First-principles data

compound  symmetry  case  method  result  measured
O₆TeTl₆  #148  -  DFT-r2SCAN  V/N 19.5 Å3/atom  volume 19.02 Å³/atom (diffraction)
CdPb₃Se₄  #123  uniaxial strain ∥ [110]: -1.5%  DFT-HSE06  calculated band gap 0.30 eV  -